Simulation summary

Formula  Symmetry  Case  Method  Remark  Result  experiment
amorphous Hf19.3Al18.6O53.4N8.7  -  -  r2SCAN+rVV10  a learned potential made the glass  density 7.09 g/cm³  -
Na5P3O10·6H2O  P-1  -  r2SCAN+rVV10  -  elastic constant (C24) -1.5 GPa; elastic constant (C25) 2.9 GPa; elastic constant (C26) 1.2 GPa; elastic constant (C34) 1.8 GPa; elastic constant (C35) 4.5 GPa; elastic constant (C36) -0.1 GPa  -
Mg4CdS5  I-4m2  lithium dopant on a magnesium site, at (0, 0, 0.4) on a 4e lattice site  r2SCAN with HSE06 band edges  -  transition level above valence band (0/-1) 1.05 eV; transition level below conduction band (0/-1) 2.69 eV  -
RbMoBr3Cl3  Cm  -  r2SCAN+U+rVV10  -  mean Bader basin volume (Rb) 27.9 Å³; mean Bader basin volume (Mo) 12.1 Å³; mean Bader basin volume (Br) 35.1 Å³; mean Bader basin volume (Cl) 30.7 Å³  -
NiO2  Pnma  -  DFT-r2SCAN  -  net moment 0.00 μB per atom  -
BaSi  Cmcm  -  DFT-r2SCAN  -  volume 31.6 Å³ per atom  volume 30.97 Å³/atom (diffraction)
Sr2Zr3O8  C2/m  temp. 600 K  DFT-r2SCAN  -  lattice thermal conductivity (a) 2.7 W/(m K); lattice thermal conductivity (b) 3.5 W/(m K); lattice thermal conductivity (c) 3.9 W/(m K)  -
gallium(II) oxide  P41212  fluorine dopant on an oxygen site  r2SCAN with HSE06 band edges  further charges may be stable  zero phonon line (hole capture at charge -1) 2.59 eV; relaxation energy (hole capture at charge -1) 0.95 eV; mean phonon energy (hole capture at charge -1) 39 meV; lower bound on the Huang Rhys factor (hole capture at charge -1) 24.5; classical barrier to nonradiative capture (hole capture at charge -1) 0.70 eV; emission peak if radiative (hole capture at charge -1) 1.63 eV  -
PdTe2Se2  C2/m  -  r2SCAN+rVV10  -  bulk modulus 36 GPa  -
Y5Al2Bi  I4/mcm  -  DFT-r2SCAN  -  field gradient Vzz (Al) -1.71 ×10²¹ V/m²; field gradient's asymmetry (Al) 0.22; quadrupole coupling size (Al) 6.06 MHz; highest NQR line (Al) 1.80 MHz; field gradient Vzz (Bi) -18.7 ×10²¹ V/m²; field gradient's asymmetry (Bi) 0.00  -
TbAl3Cl12  P3112  vacant chlorine site, 6c site (0.01, 0.18, 0.51), most favorable growth conditions for this defect  r2SCAN+rVV10 with HSE06 band edges  -  formation energy with Fermi level at valence band top (charge +1) -1.86 eV; formation energy with Fermi level at valence band top (charge 0) 1.73 eV; formation energy with Fermi level at valence band top (charge -1) 5.55 eV  -
BAl6P6As  R3m  -  PET-OMAD-S (machine-learned potential)  -  lowest optical phonon at the zone centre (negative if imaginary) 48.29 cm⁻¹  -
Mg6Cu16Si7  Fm-3m  -  DFT-r2SCAN  -  absorption of a small sphere in water (400 to 700 nm) 13 μm²/μm³; absorption of a small sphere in water (700 to 1350 nm) 5.6 μm²/μm³  -
strontium dioxide  I4/mmm  -  DFT-HSE06  -  lattice constant a 3.538 Å; lattice constant c 6.701 Å  a = 5.03 Å (CaC2 type, larger face-centred tetragonal cell)
Sr6ScAl(BO3)6  R-3  magnesium dopant on an aluminum site  r2SCAN with HSE06 band edges  further charges may be stable  emission width at 300 K (electron capture at charge 0) 0.80 eV  -
RuB  P-6m2  -  DFT-r2SCAN  -  thermal expansion at 300 K (a) 5.4 ppm/K; thermal expansion at 300 K (b) 5.4 ppm/K; thermal expansion at 300 K (c) 5.0 ppm/K  -